Simulation summary

According to HISS+SOC, MgLi2SiSe4 (I-42m) has an atomic volume of 23.2 Å^3/atom. According to r2SCAN, the Mg-Au-Ga compound MgAuGa3 (P21/m) has an atomic volume of 18.0 Å^3/atom. According to r2SCAN+rVV10, the Na-Au-Bi compound Na2Au3Bi5 (Ibam) has an atomic volume of 28.6 Å^3/atom. At the PET-OMat-S (machine-learned potential) level, LaPdIn2Si (lanthanum palladium indium silicide) (I4mm) shows an atomic volume of 22.8 Å^3/atom. At the r2SCAN+rVV10 level, As3 Ge1 Li5 (C2/c) shows an atomic volume of 18.1 Å^3/atom. At the r2SCAN level, the Ti-Rh-In compound Ti3Rh2In3 (P-62m) shows an atomic volume of 17.6 Å^3/atom. At the PET-OMat-S (machine-learned potential) level, the W-Zn-Al compound WZnAl2 (I-4m2) (+2% equibiaxial strain in (001)) shows an atomic volume of 15.3 Å^3/atom. At the r2SCAN level, zinc aluminate spinel shows an atomic volume of 9.4 Å^3/atom. In experiments on it, the volume is 9.44 Å³/atom (diffraction). According to PET-OMat-S (machine-learned potential), the Sr-Pd compound Sr2Pd3 (Immm) has an atomic volume of 24.0 Å^3/atom. According to r2SCAN+U, MnGa2MoO6 (C2/c) has an atomic volume of 11.7 Å^3/atom. At the r2SCAN level, zinc diarsenide (P43212) shows an atomic volume of 23.3 Å^3/atom. Experiment gives ZnAs2 (P21/c) a volume of 23.29 Å³/atom (diffraction). At the MACE-MPA-0 (machine-learned potential) level, Ba2ZrTiO6 (barium zirconium titanium oxide) (Fm-3m) (-0.75% strain applied along the [111] axis) shows an atomic volume of 14.2 Å^3/atom.